First-principles data

When C4F6 (R-3m) (external pressure of 1.5 GPa) is calculated with rVV10, the V/N is 12.0 Å^3/atom.
We ran r²SCAN on Mg2IrAu (P4/mmm) and found that its imaginary dielectric function ε2 (interband only) at 0.5 eV is 43, its imaginary dielectric function ε2 (interband only) at 0.75 eV is 42, its imaginary dielectric function ε2 (interband only) at 1 eV is 32, its imaginary dielectric function ε2 (interband only) at 1.25 eV is 24, its imaginary dielectric function ε2 (interband only) at 1.5 eV is 21 and its imaginary dielectric function ε2 (interband only) at 2 eV is 17.
When La2CuAl (Pmm2) is calculated with r²SCAN, the density of states within about 0.2 eV of the Fermi energy is 0.708 states/eV per atom, the mean carrier speed at the Fermi energy is 3.048 10⁵ m/s, the Drude ħω_p (rms average over x, y and z) is 3.103 eV and the ρ0λ averaged over transport directions is 20.04 10⁻¹⁶ Ω m².
We ran r²SCAN on Ti2FeSi2 (C2/m) and found that its G is 99.0 GPa, its Young's modulus is 243 GPa, its transverse contraction ratio is 0.23, its density ρ is 4.94 g/cm3, its bulk modulus of elasticity is 149 GPa and its universal elastic anisotropy index is 0.31.
When LuCuGa (P63/mmc) is calculated with GGA-PBEsol (remark: without LO-TO splitting), the top zone-centre optical mode is 229 cm^-1.
We ran r²SCAN on Na2LaYF8 (I-4m2) and found that its V/N is 14.0 Å^3/atom.
We ran r²SCAN on CaCoSi2 (Cmcm) and found that its Co 3d orbital occupancy per atom is 8.1, its Co 3d-band center vs. EF (occupied states) is -2.05 eV, its Si 3p orbital occupancy per atom is 3.2 and its Si 3p-band center vs. EF (occupied states) is -3.77 eV.
When Co2Pt (Cm) is calculated with HSE, the calculated band gap is 0.00 eV.
When Ba2AlSi (Amm2) is calculated with r²SCAN, the C44 is 18.1 GPa, the C55 is 10.9 GPa and the C66 is 30.6 GPa.
When KSn30TcSe32 (P1) is calculated with r²SCAN+rVV10, the density ρ is 5.97 g/cm3, the formation energy with respect to competing phases is 38 meV per atom, the energy of cohesion is 3.56 eV/atom and the total density of states (TDOS) at EF is 0.00 per eV per atom.
We ran r²SCAN on W2Rh9Cu (P4/mmm) and found that its main component Vzz of the EFG tensor at W is 0.31 ×10²¹ V/m², its tungsten electric field gradient (EFG) asymmetry parameter is 0.00, its main component Vzz of the EFG tensor at Cu is 1.15 ×10²¹ V/m², its copper electric field gradient (EFG) asymmetry parameter is 0.00, its Cu quadrupolar coupling magnitude is 6.11 MHz and its highest pure quadrupole resonance frequency of copper is 3.06 MHz.
We ran r²SCAN on La3Ni2Si3 (Cmcm) and found that its average volume of lanthanum atoms by Bader partitioning is 22.7 Å^3, its average volume of nickel atoms by Bader partitioning is 17.8 Å^3 and its average volume of silicon atoms by Bader partitioning is 23.8 Å^3.
When V3WC4 (P4/mmm) is calculated with HSEsol, the density of states within about 0.2 eV of the Fermi energy is 0.412 states/eV per atom, the C11 is 720.7 GPa, the C12 is 254.5 GPa, the C13 is 160.9 GPa and the C44 is 222.7 GPa.
When La3SnO (Imm2) is calculated with r²SCAN+rVV10, the C44 is 17.0 GPa, the C55 is 26.2 GPa and the C66 is 45.3 GPa.
We ran r²SCAN+rVV10 with HSE06 band edges on Ge(110)/AlInAs2(100) [zincblende (110)] (remark: not checked against measurements) and found that its valence-band offset (Ge minus AlInAs2) is 0.79 eV and its conduction-band offset (Ge minus AlInAs2) is 0.06 eV.
We ran r²SCAN+U on Ca8BiMo15O32 (C2/m) and found that its ΔHf is -2.31 eV/atom.
When gadolinium-155 Mössbauer spectra of GdYO3 (Pnma) is calculated with r²SCAN, the Gd Mössbauer isomer shift with respect to a source in SmPd3 is 0.45 mm/s, the Gd quadrupole interaction eQV_zz is 9.16 mm/s, the main component Vzz of the EFG tensor at Gd is 20.8 ×10²¹ V/m² and the gadolinium electric field gradient (EFG) asymmetry parameter is 0.60.
When the LaNiCuSi2 (100) surface (P4/nmm) (outermost layer LaNiCuSi2, subsurface LaNiCuSi2) is calculated with r²SCAN, the out-of-plane displacement of outer lanthanum atoms (positive away from the slab centre) is 0.03 Å, the out-of-plane displacement of outer nickel atoms (positive away from the slab centre) is -0.05 Å, the out-of-plane displacement of outer copper atoms (positive away from the slab centre) is -0.24 Å and the out-of-plane displacement of outer silicon atoms (positive away from the slab centre) is -0.01 Å.
In experiments on LiAlH4 (P21/c), the highest zone-centre phonon is 1837 cm⁻¹ (Raman). When beta-lithium aluminum hydride is calculated with r²SCAN+rVV10 (remark: without LO-TO splitting), the top zone-centre optical mode is 1789 cm^-1.
We ran HSE06 + SOC on conduction electrons in Ag2BeSnS4 (I-4) and found that its absolute Seebeck coefficient S(T = 300 K) at doping level N = 1e+18 cm⁻³ is -306 μV K⁻¹, its absolute Seebeck coefficient S(T = 300 K) at doping level N = 1e+19 cm⁻³ is -131 μV K⁻¹ and its absolute Seebeck coefficient S(T = 300 K) at doping level N = 1e+20 cm⁻³ is -36 μV K⁻¹.
When Sr2LuNbO6 (P21/c) (at 600 K) is calculated with r²SCAN, the phonon frequency at 50% of cumulative κ_lat (grain size 100 nm) is 64 cm^-1 and the phonon frequency at 90% of cumulative κ_lat (grain size 100 nm) is 261 cm^-1.
When La2Cu3AgSn4 (P-4m2) is calculated with r²SCAN, the CIELAB lightness is 78, the a* is -1, the colour coordinate b* is 2 and the chroma C* is 2.
When amorphous Si51La34B15 oxide is calculated with r²SCAN+rVV10 (remark: a learned potential made the glass), the high-frequency dielectric constant ε∞ is 2.99 and the static relative permittivity is 10.9.
When ZrTiNi2Ge4 (P4mm) (external pressure of 10 GPa) is calculated with HSE (remark: without LO-TO splitting), the top zone-centre optical mode is 300 cm^-1.
We ran r²SCAN+rVV10 on C15H13ClN4O4 (P-1) and found that its electron effective mass along a direction 7° from [11−1] is 3.1 mₑ, its electron effective mass along a direction 15° from [1−1−1] is 14 mₑ and its electron effective mass along a direction 8° from [101] is 22 mₑ.
We ran r²SCAN+rVV10 on the Pd25Ge9 (01-12) surface (P-3) and found that its surface energy γ is 1.76 J/m².
We ran r²SCAN on Y5Ge2O12 (C2/m) (ε_[100] = -1.2%, uniaxial) and found that its density of states within about 0.4 eV of the Fermi energy is 0.658 states/eV per atom, its strain energy is 1.349 meV per atom and its applied uniaxial stress (σ > 0 for tension) is -2.579 GPa.
When Y2Ni4PdAs3 (P-4m2) is calculated with r²SCAN, the ΔHf is -0.79 eV/atom.
We ran r²SCAN+rVV10 on CsCeNiS3 (Cmcm) and found that its convex hull distance ΔE_hull is 18 meV per atom, its energy of cohesion is 4.79 eV/atom and its density ρ is 4.51 g/cm3.
When amorphous 73SiO2–27GeO2 (mol%) is calculated with r²SCAN+rVV10 (remark: a learned potential made the glass; the cells have voids), the Cahill-Pohl minimum thermal conductivity at 300 K is 0.93 W/(m K), the κ_min (Cahill-Pohl, high-T limit) is 1.0 W/(m K), the longitudinal sound velocity is 5.25 km s⁻¹ and the transverse sound velocity vt is 3.16 km s⁻¹.
We ran rVV10 on SnTe (tin telluride) (Pnma) (external pressure of 3 GPa) (remark: without LO-TO splitting) and found that its top zone-centre optical mode is 136 cm^-1.
We ran r²SCAN on Li3Ti3Ta2Co5Ge5 (R3m) and found that its G is 105 GPa and its Young's modulus is 261 GPa.